formula, symmetry, case, functional, remark, result, experiment
Cs2NpO2Br4, C2/m, -, r2SCAN+rVV10, -, net spin moment 0.00 Bohr magnetons per atom, -
Bi2ZrS5, Cmcm, -, r2SCAN+rVV10, -, band gap pressure coefficient -79.8 meV/GPa; calculated V(dE_g/dV) 3.75 eV; calculated V(∂Eg^dir/∂V) 0.90 eV; modulus of hydrostatic compression 47.0 GPa, -
BeCd2ZnS4, R3m, -1.2% strain applied along the [11-20] axis, DFT-PBEsol, -, atomic volume 20.4 Å³ per atom, -
δ-caesium tin iodide, -, -, DFT-HSE06, -, lattice constant a 10.637 Å; length of lattice vector b 4.781 Å; unit-cell edge length c 18.055 Å, "a = 10.35, b = 4.763, c = 17.684 Å (300 K, diffraction, on the paper's own axes)"
C24H28Co2, P-1, -, r2SCAN+rVV10, -, EFG Vzz (Co) -12.3 ×10²¹ V/m²; EFG asymmetry parameter η at the Co site 0.77; absolute value of the nuclear quadrupole coupling constant of cobalt 125 MHz; highest Co NQR frequency 25.1 MHz, -
Ca2Pb3O8, C2/m, at 15 GPa, DFT-r2SCAN, without LO-TO splitting, top zone-centre optical mode 629 cm⁻¹, -
LiFeCo2, P4/mmm, (113)-oriented surface, DFT-r2SCAN, -, surface energy per unit area 1.30 J/m², -
CsCeCoS3, Cmcm, -, r2SCAN+rVV10, -, absolute value of the nuclear quadrupole coupling constant of cobalt 20.1 MHz; highest Co NQR frequency 3.93 MHz, -
AgMnO3, P4/mbm, -, r2SCAN+U, -, maximum sphere-projected spin moment 2.63 μB; min E(other magnetic orders) − min E(altermagnetic orders) -212 meV per magnetic atom, -
CsCdPuSe3, Cmcm, -, r2SCAN+rVV10, -, net spin moment 0.83 Bohr magnetons per atom, -
Sr2La2FeTi3SiN7, P21/m, "double counting: fixed, bands: pbesol, kelvin: 600", "PBEsol+DMFT at 600 K with a fixed double counting, paramagnetic", -, "DMFT-calculated electronic gap of the paramagnet 0.0 eV; DMFT quasiparticle mass enhancement m*/mb 2.35; coefficient of the T-linear electronic heat capacity per formula unit in DMFT 23.3 mJ/(mol K²); DMFT long-time local moment along one axis in the paramagnetic state, maximum over sites 1.11 μB; maximum DMFT instantaneous local moment √⟨m_z²⟩ 2.00 μB", -
Y2Fe3Rh2B4, Fmmm, -, DFT-r2SCAN, -, mean atoms-in-molecules (AIM) charge on Y 1.75 e; mean atoms-in-molecules (AIM) charge on Fe -0.03 e; mean atoms-in-molecules (AIM) charge on Rh -0.54 e; mean atoms-in-molecules (AIM) charge on B -0.58 e, -